| Crystal | Symmetry | System | Theory | Remark | Result | measured |
|---|---|---|---|---|---|---|
| RbUSbO6 | Imma | - | r²SCAN | - | E_hull 0.0 meV atom⁻¹; crystal binding energy relative to isolated atoms 5.32 eV atom⁻¹; density 5.80 g cm⁻³; DFT+SOC formation energy -2.483 eV atom⁻¹ | - |
| monoclinic Dy2PrTe6Tl3 | C2/m, monoclinic | - | r2SCAN+rVV10 shifted to the HSE06 gap | 4f levels left out | calculated absorption threshold measured from the band-gap energy 1.29 eV; threshold energy for direct absorption of 10 per micrometer 2.75 eV; linear absorption coefficient (direct transitions, 589 nm) 0.13 per μm; ideal solar cell efficiency for a 0.5 μm thick absorber with direct absorption only 6.1 % | - |
| Cu2ZrSe2S | C2/m | - | r²SCAN | - | modulus of elasticity in shear 22.3 GPa; elastic modulus 58.1 GPa; Poisson's ratio ν 0.31; density 5.43 g cm⁻³; bulk modulus (K) 45.5 GPa; universal elastic anisotropy index 0.93 | - |
| Cu3SbS4 | P-43m | +2.4% uniaxial strain along [111] | HSE06 | - | volume per atom 20 Å^3/atom | unstrained Cu3SbS4 (I-42m): volume 19.49 Å³/atom (diffraction) |
| tetragonal MgSi2SrZn | I-4m2, tetragonal | in the SrAgZnSi2 lattice | r²SCAN | - | ρλ figure of merit for c-axis transport 42.97 10⁻¹⁶ Ω m² | - |
| trigonal AsCd6Cs3P5Rb3 | P31m, trigonal | - | PET-OMAD-S (machine-learned potential) | - | volume per atom 31 Å^3/atom | - |
| orthorhombic gadolinium nickelate | Pnma, orthorhombic | - | r²SCAN | - | net magnetization 1.74 T | saturation moment per atom 1.5 μB (powder, in a saturating field, 2 K, magnetization to 14 T) |
| tetragonal CaMg8 (301) surface | I4/mmm, tetragonal | - | r²SCAN | - | specific surface energy 0.6 J m⁻² | - |
| tetragonal GaLaMg2Si | I4mm, tetragonal | - | r²SCAN | - | unscreened plasma frequency 3.63 eV; Fermi velocity vF (rms) 5.42 ×10⁵ m/s; ρλ 22.2 ×10⁻¹⁶ Ω m²; smallest principal plasma frequency 3.18 eV; ωp,max 4.38 eV; ρ0λ along the best axis 15.3 ×10⁻¹⁶ Ω m² | - |
| monoclinic As3Ge2PZn2 | C2, monoclinic | oxygen at the phosphorus position (O(P)) | r2SCAN with HSE06 band edges | - | emission FWHM at room temperature for electron capture in charge state 0 0.31 eV | - |
| MgSn(AsO4)2 | C2/m | - | r²SCAN | - | effective mass of electrons 0.40 m0 | - |
| Ti3N4 | C2/m | - | r²SCAN | - | ΔEf -1.6 eV atom⁻¹ | - |